DFT results

[PBE] K2Mn3S4 in Ibam: net magnetic moment = 0.00 μB/atom
[r2SCAN] cubic magnesium silicide: bulk modulus = 58 GPa; vs experiment: bulk modulus = 55 GPa (Voigt average from measured stiffnesses)
[r2SCAN] LuPtAs in F4̄3m, cubic: density = 11.85 g/cm³, energy above competing phases = 84 meV/atom, cohesive energy = 5.53 eV/atom, states at Fermi level = 0.02 per eV per atom
[r2SCAN] RbVMoO₆ in Cc, monoclinic: density = 4.20 g/cm³
[PBE+D3(BJ)] ordered In₀.₅Ga₀.₅Se in Pm, monoclinic, two-dimensional crystal, 2 layers: cleavage energy = 0.31 J/m2
[r2SCAN] Be (beryllium) in P6₃/mmc, hexagonal, +0.75% biaxial strain in the (10-10) plane: volume = 8.0 Å³/atom; vs experiment: unstrained Be (P63/mmc): volume = 8.11 Å³/atom (diffraction)
[r2SCAN+rVV10] AcTeSe in P4bm, tetragonal: volume = 30.9 Å³/atom
[r2SCAN] NaLuS2 in P-3m1: volume = 22.0 Å³/atom; vs experiment: NaLuS2 (R-3m): volume = 21.69 Å³/atom (300 K, diffraction)
[PBE] AgSn₂ in R3̄m, rhombohedral (remark: doubtful: the k-mesh, or the interpolation on it, may be too coarse): density of states within about 0.2 eV of the Fermi level = 0.412 states/eV per atom, mean Fermi velocity = 11.22 10⁵ m/s
[PBE0@PBE] α-platinum dioxide in P6₃mc, hexagonal, two-dimensional crystal, 2 layers: theoretical band gap = 3.80 eV; vs experiment: PtO2 (P-3m1): band gap = 1.8 eV (nanostructure, quoted from Jin et al.)
[r2SCAN] PrNiGe₂ in Cmcm, orthorhombic: volume = 18.8 Å³/atom
[r2SCAN] stannite-type Cu₂FeGeSe₄: density = 5.48 g/cm³, energy above competing phases = 5 meV/atom, cohesive energy = 3.63 eV/atom; vs experiment: density = 5.47 g/cm³ (tetragonal, calculated from X-ray cell)
[PBEsol] TiNb₂Al in P4/mmm, tetragonal: density of states within about 0.2 eV of the Fermi level = 1.023 states/eV per atom, mean Fermi velocity = 2.676 10⁵ m/s, shear modulus (Hill average) = 41.16 GPa, Young's modulus (Hill average) = 113.2 GPa, elastic constant C11 = 174.1 GPa, elastic constant C12 = 158.4 GPa
[r2SCAN] NbMnH₇ in C2/c, monoclinic: largest atomic moment = 3.61 μB, magnetisation = 0.00 T, lead of parallel spins over the best other order = -155 meV per magnetic atom
[HSE06] Li₂TiBr₆ in P3̄1m, trigonal: theoretical band gap = 2.59 eV
[r2SCAN] PtAlO₂ in P6₃/mmc, hexagonal: share of sunlight that a flat surface absorbs = 53 %, transmittance of daylight through a film 200 nm thick = 1 %
[r2SCAN+rVV10] cubic dicalcium silicide: density = 1.98 g/cm³, cohesive energy = 3.63 eV/atom; vs experiment: Ca2Si (Pnma): density = 2.12 g/cm³ (X-ray density)
[r2SCAN] LiAg₃F₆ in R3̄, rhombohedral (remark: the magnetic order is undecided): largest atomic moment = 0.87 μB, magnetisation = 0.18 T, lead of parallel spins over the best other order = 1 meV per magnetic atom
[the Bethe-Salpeter equation (on r2SCAN's bands)] Na₃POS₃ (sodium trithiophosphate) in Cmc2₁, orthorhombic, gap: G0W0: binding energy of the lowest singlet exciton by the Bethe-Salpeter equation = 1.251 eV, height of the first bright exciton above the lowest singlet = 249 meV, separation of the lowest singlet from the first that isn't dark = 249 meV, total oscillator strength of the first bright exciton = 0.19 per nm³, best-polarised oscillator strength of the first bright exciton = 0.6 per nm³, height of the lowest singlet exciton above the lowest triplet = 428.4 meV
[a learned potential, quasi-harmonic to first order, on a structure that the potential relaxed and DFT didn't] Mg2Ir4CuSiB2 in P4/mbm: thermal expansion along c at 300 K by a learned potential = 8.7 10⁻⁶/K
[PET-OMAD-S (machine-learned potential)] Sc₃InC in Pm3̄m, cubic, on the lattice of Ti3InC: longitudinal speed of sound in a polycrystal = 8.058 km/s, transverse speed of sound in a polycrystal = 4.649 km/s, elastic Debye temperature = 625.7 K
[PBEsol] AlB₂P₂As in I4̄m2, tetragonal, +1% uniaxial strain along [001]: lowest optical phonon at the zone centre (negative if imaginary) = 144.2 cm⁻¹, mean lattice thermal conductivity at 300 K = 110.7 W/(m K), lattice thermal conductivity across the c axis at 300 K = 133.1 W/(m K), mean lattice thermal conductivity at 300 K with a single isotope of each element = 112.9 W/(m K)
[r2SCAN] Yb2PdGe6 in Amm2: density = 8.17 g/cm³, energy above competing phases = 94 meV/atom, cohesive energy = 3.93 eV/atom, states at Fermi level = 0.63 per eV per atom
[r2SCAN] Pd₃PtIn₄ in Im3̄m, cubic: share of sunlight that a flat surface absorbs = 30 %, plasmonic quality −ε1/ε2 at 800 nm = 2.87, reflectance at 800 nm = 85 %, transmittance of daylight through a film 10 nm thick = 42 %, contrast of the reflectance between polarisations at 800 nm = 0 points, ratio of the second-greatest to the greatest of the three principal plasma energies = 1
[LDA] Y₂C (diyttrium carbide) in R3̄m, rhombohedral, +4.5% biaxial strain in the (0001) plane: theoretical band gap = 0.00 eV; vs experiment: unstrained Y2C (R-3m): band gap = 0 eV (metallic, no gap)
[rev-vdW-DF2] 2H-molybdenum ditelluride, two-dimensional crystal, 2 layers: cleavage energy = 0.38 J/m2
[r2SCAN] YPtGa₂ in Cmcm, orthorhombic: theoretical band gap = 0.00 eV
[r2SCAN] LiPtCu₆ in P4/mmm, tetragonal: net magnetic moment = 0.00 μB/atom
[HSE06] Li₂Mg₄GeAs₂ in P3̄m1, trigonal: theoretical least direct gap = 1.61 eV
[PET-OMat, anharmonic (SCPH), static frequency at 300 K, on a structure that the potential relaxed and DFT didn't] K3CoF6 in Fm-3m, temperature: 300: static frequency of the lowest optical mode at Γ at 300 K by SCPH in a learned potential = -45 cm⁻¹
[r2SCAN] BaSrTiTcO₆ in F4̄3m, cubic: density = 6.16 g/cm³, cohesive energy = 6.10 eV/atom
[r2SCAN+U] Li₂MoO₃ (lithium molybdate(IV)) in C2/m, monoclinic: volume = 9.3 Å³/atom